DFT results

In experiments on MgTiO3 (R-3), the formation enthalpy is -1570 kJ/mol (298 K, Kubaschewski's thermochemical tables). According to DFT-r2SCAN, LiNbO3-type MgTiO3 (No. 161) has a formation energy of -3.2 eV/atom.
At the DFT-PBE level, Na3U2Sb4 (No. 193) shows a formation energy of -0.1 eV/atom.